Simulation summary

Experiment gives V (Im-3m) a Sommerfeld coefficient of 9.82 mJ/(mol K²). PBEsol+DMFT predicts that hcp V [P6_3/mmc, hexagonal] has a linear specific heat coefficient γ of 5.494 mJ/(mol K²).
r²SCAN predicts that monoclinic Sc2Pd5Au5 [C2/m, monoclinic] has an energy above hull (E_hull) of 12 meV/atom, an energy of cohesion of 4.41 eV per atom, a density of states at the Fermi level of 0.30 per eV per atom, a γ_bare of 8.4 mJ/(mol K²), a crystal density of 13.45 g/cm^3 and a DFT+SOC formation energy of -0.615 eV per atom.
a learned potential, harmonic, at constant volume, without any electrons' part, on a structure that the potential relaxed and DFT didn't predicts that orthorhombic YRu2SiC [Cmcm, orthorhombic] has a constant-volume heat capacity CV at 298 K (MLIP, harmonic approximation) of 104.5 J/(mol K).
When CaAl4O7 (C2/c) is measured, the heat capacity is 194 J/(mol K) (powder, 298 K, adiabatic calorimetry). r2SCAN, quasi-harmonic to first order, at constant pressure, with the electrons' part, if any gives grossite CaAl4O7 a heat capacity at constant pressure at room temperature (r2SCAN) of 199 J/(mol K).
When unstrained NiSi (Pnma) is measured, the Sommerfeld coefficient is 1.73 mJ/(mol K²). PBEsol+DMFT gives MnP-type NiSi [Pnma] (+0.75% uniaxial strain along [010]) a linear specific heat coefficient γ of 1.138 mJ/(mol K²).
PBEsol+DMFT predicts that hexagonal Nb2AuC [P6_3/mmc, hexagonal] (+3% biaxial strain in the (11-20) plane) has a linear specific heat coefficient γ of 5.864 mJ/(mol K²).
r²SCAN predicts that monoclinic Ni2GaAs [P2_1/c, monoclinic] has an energy above hull (E_hull) of 26 meV/atom, an energy of cohesion of 4.09 eV per atom, a density of states at the Fermi level of 0.31 per eV per atom, a γ_bare of 2.96 mJ/(mol K²) and a crystal density of 8.11 g/cm^3.
r²SCAN gives a-Co81B14W5 (remark: a learned potential made the glass) a S_vib at room temperature of 3.28 k_B per atom and a zero-point vibrational energy of 43.8 meV/atom.
r²SCAN gives Heusler Pd2HfAl an energy above hull (E_hull) of 0.0 meV/atom, an energy of cohesion of 5.37 eV per atom, a density of states at the Fermi level of 0.55 per eV per atom, a γ_bare of 5.16 mJ/(mol K²), a crystal density of 10.67 g/cm^3 and a DFT+SOC formation energy of -0.834 eV per atom.
r²SCAN predicts that hexagonal TiRhGa [P-62m, hexagonal] has an energy above hull (E_hull) of 3 meV/atom, an energy of cohesion of 5.13 eV per atom, a density of states at the Fermi level of 0.29 per eV per atom, a γ_bare of 2.07 mJ/(mol K²) and a crystal density of 8.24 g/cm^3.
r2SCAN+rVV10 predicts that KTl2ReCl8 [P2/m] has an energy above hull (E_hull) of 106 meV/atom, an energy of cohesion of 3.22 eV per atom, a density of states at the Fermi level of 0.21 per eV per atom, a γ_bare of 6.0 mJ/(mol K²), a crystal density of 4.43 g/cm^3 and a DFT+SOC formation energy of -1.178 eV per atom.
r2SCAN, harmonic, at constant volume gives trigonal Y6O6(CN2)2Te [P-3m1, trigonal] a CV(298 K) from r2SCAN harmonic phonons of 361 J/(mol K).
r²SCAN gives orthorhombic TaW5 [Cmmm, orthorhombic] an energy above hull (E_hull) of 0.0 meV/atom, an energy of cohesion of 8.04 eV per atom, a density of states at the Fermi level of 0.34 per eV per atom, a γ_bare of 4.86 mJ/(mol K²), a crystal density of 18.81 g/cm^3 and a DFT+SOC formation energy of -0.076 eV per atom.
r²SCAN gives orthorhombic Nb11W [Immm, orthorhombic] an energy above hull (E_hull) of 5 meV/atom, an energy of cohesion of 6.56 eV per atom, a density of states at the Fermi level of 1.23 per eV per atom, a γ_bare of 34.7 mJ/(mol K²), a crystal density of 9.37 g/cm^3 and a DFT+SOC formation energy of -0.002 eV per atom.
r2SCAN+rVV10 predicts that monoclinic Ba6Pt2NBr3 [C2/m, monoclinic] has an energy above hull (E_hull) of 31 meV/atom, an energy of cohesion of 4.34 eV per atom, a density of states at the Fermi level of 0.44 per eV per atom, a γ_bare of 12.5 mJ/(mol K²), a crystal density of 6.16 g/cm^3 and a DFT+SOC formation energy of -1.408 eV per atom.
r²SCAN gives cubic MgScPtRh [F-43m, cubic] a lowest q = 0 optical phonon frequency ν_opt (minus sign if imaginary) of 135.6 1/cm, a mean coefficient of linear thermal expansion at room temperature of 10.74 ppm/°C, a macroscopic Grüneisen parameter at room temperature of 1.919, an isobaric heat capacity at room temperature of 95.24 J/(mol K) and a S_298.15 of 127.64 J/(mol K).
PBEsol gives monoclinic KSbO2 [C2/c, monoclinic] a lowest q = 0 optical phonon frequency ν_opt (minus sign if imaginary) of 61.49 1/cm, a mean coefficient of linear thermal expansion at room temperature of 33.00 ppm/°C, a macroscopic Grüneisen parameter at room temperature of 1.138, an isobaric heat capacity at room temperature of 87.72 J/(mol K) and a S_298.15 of 114.64 J/(mol K).
r²SCAN gives SrIrN [P42/mmc] an energy above hull (E_hull) of 0.0 meV/atom, an energy of cohesion of 5.29 eV per atom, a density of states at the Fermi level of 0.26 per eV per atom, a γ_bare of 1.83 mJ/(mol K²), a crystal density of 8.76 g/cm^3 and a DFT+SOC formation energy of -0.711 eV per atom.
r²SCAN gives tetragonal CrAl4 [I4/m, tetragonal] an energy above hull (E_hull) of 58 meV/atom, an energy of cohesion of 3.67 eV per atom, a density of states at the Fermi level of 0.44 per eV per atom, a γ_bare of 5.15 mJ/(mol K²) and a crystal density of 3.53 g/cm^3.
PBEsol+DMFT gives cubic TiFe4In [F-43m, cubic] (+1.6% biaxial strain in the (111) plane) a linear specific heat coefficient γ of 67.38 mJ/(mol K²).
r²SCAN predicts that orthorhombic Ru3IrO8 [Immm, orthorhombic] has a CV at 50 K of 16 J/(mol K), a CV at 100 K of 64 J/(mol K), a CV at 200 K of 154 J/(mol K), a CV at 298 K of 210 J/(mol K), a CV at 600 K of 271 J/(mol K) and a CV at 1000 K of 288 J/(mol K).
r²SCAN gives B2 CoGa [Pm-3m, cubic] an entropy of lattice vibrations at 50 K of 3.0 J/(mol K), an entropy of lattice vibrations at 100 K of 15.0 J/(mol K), an entropy of lattice vibrations at 200 K of 39.6 J/(mol K), an entropy of lattice vibrations at 298 K of 57.4 J/(mol K), an entropy of lattice vibrations at 600 K of 90.8 J/(mol K) and an entropy of lattice vibrations at 1000 K of 116.0 J/(mol K).
r²SCAN gives tetragonal ordered PdIn0.5Ga0.5 [P4/mmm, tetragonal] an energy above hull (E_hull) of 49 meV/atom, an energy of cohesion of 3.93 eV per atom, a density of states at the Fermi level of 0.36 per eV per atom, a γ_bare of 1.68 mJ/(mol K²) and a crystal density of 10.31 g/cm^3.
r²SCAN predicts that orthorhombic Y3Rh2Ge7 [Cmmm, orthorhombic] has an energy above hull (E_hull) of 70 meV/atom, an energy of cohesion of 4.91 eV per atom, a density of states at the Fermi level of 0.45 per eV per atom, a γ_bare of 12.8 mJ/(mol K²) and a crystal density of 7.02 g/cm^3.